## Sr3GeO5 (space group P4/ncc, no. 130)
HSE06 results
electronic part of the relative permittivity (εel): 3.18
n: 1.78
birefringence δ: 0.021
reflectance R (hν < Eg): 0.079
electronic polarizability volume: 14.0 Å³ per formula unit

## SrCoAsO6 (space group P312, no. 149)
r²SCAN+U and HSE06 results
electronic part of the relative permittivity (εel): 5.23
ε_ionic: 8.47
n: 2.29
birefringence δ: 0.641
reflectance R (hν < Eg): 0.153
electronic polarizability volume: 15.6 Å³ per formula unit

## La2AgAlS5 (space group Cmc21, no. 36)
r²SCAN results
electronic part of the relative permittivity (εel): 6.97
ε_ionic: 11.7
n: 2.64
birefringence δ: 0.024
reflectance R (hν < Eg): 0.203
electronic polarizability volume: 31.6 Å³ per formula unit

## Sr5TeSe4 (space group I4/m, no. 87)
HSE06 results
electronic part of the relative permittivity (εel): 4.81
n: 2.19
birefringence δ: 0.005
reflectance R (hν < Eg): 0.140
electronic polarizability volume: 42.4 Å³ per formula unit

## Na3BeAlSi2O8 (space group P21212, no. 18)
HSE06 results
electronic part of the relative permittivity (εel): 2.34
n: 1.53
birefringence δ: 0.005
reflectance R (hν < Eg): 0.044
electronic polarizability volume: 13.2 Å³ per formula unit

## BaLaCuSeS2 (space group Cmcm, no. 63)
r²SCAN and r²SCAN+rVV10 results
electronic part of the relative permittivity (εel): 6.01
ε_ionic: 7.58
n: 2.45
birefringence δ: 0.202
reflectance R (hν < Eg): 0.177
electronic polarizability volume: 23.5 Å³ per formula unit

## La3(SeO3)4F (space group P63mc)
HSE06 results
electronic part of the relative permittivity (εel): 2.83
n: 1.68
birefringence δ: 0.013
reflectance R (hν < Eg): 0.065
electronic polarizability volume: 33.2 Å³ per formula unit

## CdC10N2H8I2 (space group Cmmm, no. 65)
r²SCAN and r²SCAN+rVV10 results
remark: has imaginary modes
electronic part of the relative permittivity (εel): 3.45
ε_ionic: 1.52
n: 1.86
birefringence δ: 0.262
reflectance R (hν < Eg): 0.090
electronic polarizability volume: 34.1 Å³ per formula unit

## BaCu2SnS4 (space group P3121)
r²SCAN results
electronic part of the relative permittivity (εel): 7.85
ε_ionic: 3.76
n: 2.80
birefringence δ: 0.070
reflectance R (hν < Eg): 0.225
electronic polarizability volume: 30.8 Å³ per formula unit
experiment: BaCu2SnS4 (trigonal P31): electronic permittivity = 4.8 (film, spectroscopic ellipsometry)

## Sr2InAlO5 (space group Cmc21, no. 36)
r²SCAN results
electronic part of the relative permittivity (εel): 3.54
ε_ionic: 7.70
n: 1.88
birefringence δ: 0.064
reflectance R (hν < Eg): 0.094
electronic polarizability volume: 13.6 Å³ per formula unit

## PrBr3 (space group P63/m, no. 176)
r²SCAN and r²SCAN+rVV10 results
electronic part of the relative permittivity (εel): 4.27
ε_ionic: 4.35
n: 2.07
birefringence δ: 0.087
reflectance R (hν < Eg): 0.121
electronic polarizability volume: 15.1 Å³ per formula unit

## double perovskite Sr2MnMoO6 (space group P21/c, no. 14)
HSE06 results
electronic part of the relative permittivity (εel): 4.81
n: 2.19
birefringence δ: 0.008
reflectance R (hν < Eg): 0.140
electronic polarizability volume: 17.2 Å³ per formula unit

## BaCo2(PO4)2 (space group R-3)
r²SCAN+U and HSE06 results
electronic part of the relative permittivity (εel): 3.07
ε_ionic: 6.41
n: 1.75
birefringence δ: 0.038
reflectance R (hν < Eg): 0.075
electronic polarizability volume: 15.5 Å³ per formula unit

## Mg3IrO6 (space group R-3, no. 148)
HSE06 results
electronic part of the relative permittivity (εel): 5.08
n: 2.25
birefringence δ: 0.074
reflectance R (hν < Eg): 0.149
electronic polarizability volume: 14.9 Å³ per formula unit

## melilite-type Dy2Be2GeO7
r²SCAN results
electronic part of the relative permittivity (εel): 3.55
ε_ionic: 8.47
n: 1.88
birefringence δ: 0.042
reflectance R (hν < Eg): 0.094
electronic polarizability volume: 14.3 Å³ per formula unit

## BaAgCuS2 (space group Cmme, no. 67)
HSE06 results
electronic part of the relative permittivity (εel): 6.21
n: 2.49
birefringence δ: 0.103
reflectance R (hν < Eg): 0.183
electronic polarizability volume: 16.7 Å³ per formula unit

## Sr(OH)Cl·4H2O (space group P-1)
r²SCAN and r²SCAN+rVV10 results
electronic part of the relative permittivity (εel): 2.42
ε_ionic: 5.69
n: 1.56
birefringence δ: 0.033
reflectance R (hν < Eg): 0.047
electronic polarizability volume: 11.9 Å³ per formula unit

## Ca2InMoO6 (space group P21/c, no. 14)
r²SCAN+U and HSE06 results
electronic part of the relative permittivity (εel): 4.47
ε_ionic: 18.8
n: 2.11
birefringence δ: 0.044
reflectance R (hν < Eg): 0.128
electronic polarizability volume: 15.8 Å³ per formula unit

## Au7P10I (space group P-31m, no. 162)
r²SCAN results
electronic part of the relative permittivity (εel): 14.0
ε_ionic: 3.34
n: 3.74
birefringence δ: 0.474
reflectance R (hν < Eg): 0.334
electronic polarizability volume: 72.8 Å³ per formula unit

## CaPdF5 (space group C2/c)
r²SCAN and HSE06 results
electronic part of the relative permittivity (εel): 2.68
ε_ionic: 3.16
n: 1.64
birefringence δ: 0.207
reflectance R (hν < Eg): 0.058
electronic polarizability volume: 9.24 Å³ per formula unit

## Sc6MoO12 (space group R-3, no. 148)
r²SCAN results
electronic part of the relative permittivity (εel): 5.13
ε_ionic: 35.2
n: 2.26
birefringence δ: 0.051
reflectance R (hν < Eg): 0.150
electronic polarizability volume: 29.7 Å³ per formula unit

## Ba3MgW2O9 (space group C2, no. 5)
HSE06 results
electronic part of the relative permittivity (εel): 5.73
n: 2.39
birefringence δ: 0.165
reflectance R (hν < Eg): 0.169
electronic polarizability volume: 29.6 Å³ per formula unit

## SrCo2V2O8 (space group I41cd, no. 110)
r²SCAN+U and HSE06 results
electronic part of the relative permittivity (εel): 4.19
ε_ionic: 8.53
n: 2.05
birefringence δ: 0.013
reflectance R (hν < Eg): 0.118
electronic polarizability volume: 19.5 Å³ per formula unit

## SrBrF5 (space group P-1, no. 2)
PBE0 results
electronic part of the relative permittivity (εel): 2.14
lowest zone-center optical phonon frequency: 47 1/cm
ω_max(Γ) with LO–TO splitting: 598 1/cm